A15 GaMo3 in Pm-3n by HSE06 hybrid DFT => formation enthalpy -0.18 eV atom⁻¹; vs measured: formation enthalpy = -66.4 kJ/mol (powder, high-temperature direct synthesis calorimetry)
monoclinic RhAgBr4 in C2/m by r²SCAN+rVV10 => formation enthalpy -0.48 eV atom⁻¹
orthorhombic AlGaN2 in Pmn2_1 by DFT (PBEsol) => formation enthalpy -1.03 eV atom⁻¹
rhombohedral magnesium thioaluminate in R-3m by rev-vdW-DF2 => formation enthalpy -1.26 eV atom⁻¹